Computed values

As measured, SnO2 (cassiterite, P42/mnm) has a formation enthalpy of -581 kJ/mol, or -2.01 eV/atom (298 K). Within GGA-PBEsol, the tin oxide SnO2 (space group I-42d, no. 122) is found to have a formation energy of -1.34 eV/atom.

the lithium manganese tungsten chloride LiMnWCl6 (space group R3, no. 146) was studied in r2SCAN+U (remark: the magnetic order is undecided), where its maximum on-site magnetic moment equals 4.49 μ_B, its net magnetization equals 0.11 T and its energy of the lowest non-ferromagnetic order relative to the ferromagnetic state equals -5 meV per magnetic atom.

intermetallic TiRuAl2 (space group F-43m, no. 216) was studied in GGA-PBEsol, where its density equals 5.948 g cm⁻³, its average nearest-neighbour interatomic distance equals 2.640 Å, its lattice constant a equals 6.096 Å and its ⟨d⟩ from the Ru site to its 12 NNs equals 2.776 Å.

Within VASP (PBEsol with hybrid band edges), ZnTe co-doped with 10^17.63 cm⁻³ P and 10^20.3 cm⁻³ Be and grown at 720 °C with an anion share of 1 is found to have a log₁₀ of the free-hole density nh in cm⁻³ of 17.55, an acceptor transition level relative to the VBM of 0.0447 eV, a log10 of the compensating charge density in e/cm³ of 14.01 and a dopant chemical potential relative to saturation of -0.0313 eV.

Within GGA-PBE, Ti3B4N (space group R-3m) is found to have a calculated band gap Eg of 0.00 eV.

When CaB2O4 (Pccn) is measured, the volume is 10.35 Å³/atom (diffraction). Within HSE, CaB2O4 (space group I-4) is found to have an average volume per atom of 9.4 Å^3/atom.

K3(BH4)2Cl (space group P-3m1, no. 164) was studied in r2SCAN+rVV10, where its average volume per atom equals 14.3 Å^3/atom.

Within MACE-MPA-0 (machine-learned potential), intermetallic Ni3Cu3Sn2 (space group P-6m2, no. 187) is found to have a G_VRH of 49.58 GPa, a Young's modulus (Voigt–Reuss–Hill average) of 131.9 GPa, an elastic constant C11 of 185.8 GPa, an elastic constant C12 of 93.57 GPa, an elastic constant C13 of 96.09 GPa and an elastic constant C33 of 224.6 GPa.

Experiment gives Sb2Te2Se (R-3m) a volume of 30.32 Å³/atom (302 K, diffraction). tetradymite-type Sb2Te2Se (space group R-3m, no. 166) was studied in vdW-DF3-opt2, where its average volume per atom equals 30.7 Å^3/atom.

Within r²SCAN, the calcium iridium zinc hydride CaIrZnH6 (space group F-43m, no. 216) is found to have an average volume per atom of 9.6 Å^3/atom.

Within r2SCAN+rVV10, the (0 1 0) surface of BeAl3As3I2 (space group C222_1, no. 20) is found to have a semilocal ionisation potential IP = E_vac − EV of 5.28 eV and a surface electron affinity (semilocal DFT) of 3.12 eV.

the calcium lanthanum sulfide Ca2La2S5 (space group C2/m, no. 12) was studied in GGA-PBE, where its average volume per atom equals 28.2 Å^3/atom.

intermetallic NaCaAl4 (space group F-43m, no. 216) was studied in r²SCAN, where its flat-surface solar absorptance equals 29 %, its quasi-static Q_LSPR (−ε1/ε2) at 633 nm equals 0.93, its reflectivity at 633 nm equals 69 %, its visible light transmittance of a film 10 nm thick equals 34 %, its variation of reflectance R with polarisation at 633 nm equals 0 points and its second-largest principal plasma energy ħω_p as a fraction of the largest equals 1.

Within r²SCAN, In2Ga2SbAs3 (space group Pm, no. 6) is found to have a calculated lowest direct band-gap energy E_dir of 0.173 eV.

Within HSE (33% exact exchange) defect energies in mass action, GaAs with 35% AlAs, doped with 10^19 cm⁻³ Be, grown at 875 °C with anion share 0.6 is found to have a dopant chemical potential relative to saturation of -0.354 eV.

Within BEEF-vdW, the lithium aluminum fluoride Li3AlF6 (space group R3, no. 146) is found to have a density of 2.71 g cm⁻³.

Within r²SCAN, the potassium copper telluride KCu2Te2 (space group R3m, no. 160) (non-spin-polarized) is found to have a formation energy of -0.45 eV/atom.

the indium aluminum phosphide In2AlP3 (space group I-4m2, no. 119) was studied in LDA (remark: doubtful: it includes the strain energy of another functional's geometry), where its formation energy equals -0.33 eV/atom.

Within r²SCAN, the lithium zinc tungsten oxide Li2ZnWO5 (space group P4/nmm, no. 129) is found to have an average volume per atom of 11.4 Å^3/atom.

Within PET-OMat-S+D3(BJ) (machine-learned potential), a sheet of Janus SnSSe (space group P3m1) (4 layers) is found to have a cleavage energy Ecl of 0.36 J m⁻².

Within GGA-PBEsol, the indium aluminum nitride In2AlN3 (space group P3m1, no. 156) is found to have an average volume per atom of 13.8 Å^3/atom.

Within VASP (PBE) and PyCCE, the diamond NV⁻ colour centre with strain components of (+2, +2, +2)% at a ¹³C concentration of 0.8% is found to have a contact hyperfine parameter a for ¹³C on site C1 of 86.9 MHz, a number of nuclear memories per center of 0.236 and a free-induction decay time T2* of 3.15 µs.

YB3O6 (space group C2/c, no. 15) was studied in r²SCAN, where its optical permittivity ε_opt equals 3.14.

CaO2H2 (space group Pmn21) was studied in the learned potential PET-MAD, at its own relaxed structure and not DFT's, where its volume from machine-learning force field relaxation without DFT refinement equals 10.39 Å^3/atom, its formation energy after relaxation with a machine-learned potential only equals -1.981 eV/atom and its energy above hull after MLIP-only relaxation equals 41 meV per atom.